CuFeO<sub>3</sub> (copper iron oxide) (space group R-3, No. 148)
functional: derived from the RPA on the spins' coupling (on r2SCAN+U's orbitals)
absolute difference in energy between parallel spins and the best other order by the RPA: 263 meV per magnetic atom

Ta6VFe (space group I4/mmm), (100) surface, 4.5 Å film
functional: DFT-HSE06
remark: doubtful: it includes the strain energy of another functional's geometry
surface energy: 2.7 J/m²

FeH2P3O10 (space group P21/c)
functional: r2SCAN+U
volume: 12 Å³ per atom

α-sodium metavanadate
functional: DFT-r2SCAN
formation energy: -2.5 eV per atom
measured: formation enthalpy = -2.3868 eV/atom (298 K)

LT-zirconium molybdate, -0.8% (001) biaxial strain
functional: DFT-r2SCAN
volume: 18 Å³ per atom
measured: unstrained ZrMo2O8 (Pmn21): volume = 17.87 Å³/atom (diffraction)

Y6GeTe3Se2 (space group C2/m)
functional: r2SCAN+rVV10
shear modulus: 42.9 GPa
Young's modulus: 107 GPa
Poisson ratio: 0.25
density: 5.96 g/cm³
hydrostatic bulk modulus: 71.9 GPa
universal anisotropy index: 1.3

Sc<sub>2</sub>SnS (scandium tin sulfide) (space group R-3m, No. 166)
functional: DFT-PBEsol
volume: 20 Å³ per atom

α-NbO2 (space group I41/a)
functional: r2SCAN0
bulk modulus: 257 GPa
measured: bulk modulus = 235.42 GPa (tetragonal, 296 K, adiabatic, Hill average from single-crystal constants, ultrasonic pulse)

MgV<sub>3</sub>O<sub>9</sub> (magnesium vanadium oxide) (space group C2/c, No. 15)
functional: DFT-r2SCAN
other spins edge below the valence band top: 0.27 eV
other spins edge above the conduction band bottom: 2.77 eV

Ba<sub>2</sub>Zn<sub>3</sub>As<sub>2</sub>O<sub>2</sub> (space group I4/mmm, No. 139), p-type transport
functional: r2SCAN+SOC
remark: The undoped crystal's own electrons and holes change the coefficient by 10 μV/K or more up to 10¹⁸ per cm³ at 600 K and up to 10¹⁹ at 900 K, and the second set's often at heavier doping and lower temperature too. Those values, of which some even have their sign reversed, hang on the gap, and on giving electrons and holes the same relaxation time. r2SCAN usually makes a gap too narrow. HSE06 gives these bands a gap of 0.96 eV
Seebeck coefficient at 900 K (doping 1e+18 per cm³): -75 μV/K
Seebeck coefficient at 900 K (doping 1e+19 per cm³): 366 μV/K
Seebeck coefficient at 900 K (doping 1e+20 per cm³): 257 μV/K
Seebeck coefficient at 900 K (doping 1e+21 per cm³): 101 μV/K

Rb<sub>4</sub>GeO<sub>4</sub> (space group P2<sub>1</sub>/c, No. 14)
functional: r2SCAN shifted to the HSE06 gap
onset of direct absorption at 1 per μm: 4.79 eV
theoretical onset above band gap: 0.59 eV
onset of direct absorption at 10 per μm: 5.55 eV
direct absorption at 589 nm: 0.00 per μm
efficiency of an ideal solar cell 0.5 μm thick by direct absorption: 0.0 %

phosphorus oxynitride (PON) (space group I2<sub>1</sub>2<sub>1</sub>2<sub>1</sub>, No. 24)
functional: DFT-r2SCAN
hole mass (along b): 1.7 m_e
hole mass (along a): 2.6 m_e
hole mass (along c): 2.7 m_e

Au<sub>3</sub>Sn<sub>2</sub> intermetallic (space group P-3m1, No. 164)
functional: DFT-r2SCAN
states at Fermi level with spin-orbit coupling: 0.32 per eV per atom

KCuRhF<sub>6</sub> (potassium copper rhodium fluoride) (space group Imma, No. 74)
functional: r2SCAN shifted to the HSE06 gap
refractive index at 589 nm (along a): 1.64
refractive index at 589 nm (along b): 1.62
refractive index at 589 nm (along c): 1.61

P63/mmc Hf(0001) on Fd-3m YIr2(111)
functional: r2SCAN+rVV10
work of separation: 4.19 J/m²
shortest distance across: 2.66 Å
contact potential: 1.23 eV

Sn3HfO8 (space group Cmmm)
functional: DFT-PBEsol
remark: without LO-TO splitting
highest zone-center phonon: 749 cm⁻¹

Mg<sub>2</sub>ZnN<sub>2</sub> (magnesium zinc nitride) (space group I4/mmm, No. 139), native Mg interstitial (Mg<sub>i</sub>)
functional: r2SCAN with HSE06 band edges
remark: further charges may be stable
transition level above valence band (+2/+1): 1.18 eV
transition level below conduction band (+2/+1): 0.15 eV
transition level below conduction band (+1/0): 0.04 eV

C15 TaCr<sub>2</sub>
functional: DFT-r2SCAN
remark: without LO-TO splitting
highest zone-center phonon: 416 cm⁻¹

Cs2RbF3 (space group Immm)
functional: DFT-r2SCAN
electron effective mass: 0.44 electron masses

Sr<sub>3</sub>In<sub>2</sub>As<sub>4</sub> (strontium indium arsenide) (space group C2/c, No. 15), temp. 300 K
functional: r2SCAN+rVV10
frequency below which heat is carried in 100 nm grains (50%): 42 cm-1
frequency below which heat is carried in 100 nm grains (90%): 129 cm-1

MgC2S2O6F6 (space group R-3)
functional: a hybrid's calculation of manganese's light (HSE06 ΔSCF on r2SCAN+U's structure, scaled to measurement)
energy of Mn²⁺'s emission: 2.012 eV

Ca<sub>2</sub>AgAu<sub>2</sub> intermetallic (space group P4/mbm, No. 127)
functional: DFT-r2SCAN
daylight through a 10 nm film: 42 %
width of hyperbolic range: 0.00 eV
mean interband ε2 from 800 to 2500 nm: 31

MgGe4V2O12 (space group P1)
functional: r2SCAN+U
Neel temperature: 5.8 K
mean field temperature: 14 K
Curie Weiss temperature: -5.7 K
magnon bandwidth: 3.9 meV
fastest magnon speed: 1.1 km/s
slowest magnon speed: 0.68 km/s

CrB on GaAs(001)
functional: r2SCAN with HSE06 band edges
remark: this method failed its lab check
electron barrier: 0.46 eV
hole barrier: 0.77 eV